crystal & symmetry & case & method & remark & result & measured \\
\hline
Ca2NiPt3Al4 & P-4m2 & - & r²SCAN & - & formation enthalpy -0.95 eV/atom & - \\
C9H5F3MoO3 & P1 & at 4 GPa & r²SCAN+D3(BJ) & - & a-axis lattice constant 5.949 Å; b 6.048 Å; unit-cell parameter c 6.421 Å; volumetric mass density 2.526 g cm⁻³; nearest-neighbor distance averaged over all atoms 1.192 Å; shortest bond length from H to its first coordination sphere 1.072 Å & C9H5F3MoO3 (P1): a = 6.453, b = 6.544, c = 6.785 Å (single crystal, 123 K, single-crystal X-ray diffraction, on the paper's own axes) \\
Co-Pt compound CoPt₈ & I4/mmm & - & GGA-PBEsol & - & D(E) averaged from about 0.2 eV below to about 0.2 eV above EF 1.370 states/eV per atom; spin polarization ratio near the Fermi energy -33.58 %; maximum site-projected spin moment 2.117 μ_B & - \\
RbMnIO6 & P312 & - & r²SCAN & - & mean atomic volume 15.6 Å^3/atom & - \\
zirconium titanium cobalt selenide (Zr₃Ti₃CoSe₂) & P-62m & - & r²SCAN & - & formation enthalpy -0.81 eV/atom & - \\
calcium zirconium nitride (CaZrN₂) & Imma & - & HSE & doubtful: it includes the strain energy of another functional's geometry & energy relative to the R-3m ordering 154.5 meV per atom & - \\
B-Nb₂O₅ & - & tungsten substitutional on niobium (WNb) & HSE & further charges may be stable & emission bandwidth at 300 K for hole capture by a center of charge 0 0.62 eV & - \\
alpha-Ta₂C & - & - & r²SCAN & - & a-axis lattice constant 3.111 Å; unit-cell parameter c 4.941 Å; volumetric mass density 14.99 g cm⁻³; nearest-neighbor distance averaged over all atoms 2.189 Å; mean separation ⟨d⟩ between carbon and its 6 closest neighbors 2.189 Å & a = 3.091 Å (α, hexagonal), density = 15.1 g/cm³ (298 K) \\